Simulation summary

Q: What does DFT-r2SCAN give for Sc2Ge2O7 (space group Fd-3m)?
A: The bulk modulus is 235 GPa.

Task: estimate the DFT-r2SCAN result for Ba2ZnTeO6 (space group R-3m).
Answer: bulk modulus 117 GPa
Experimentally, it has a bulk modulus of 108 GPa (12-layer polytype, powder, synchrotron X-ray diffraction in a diamond anvil cell with neon).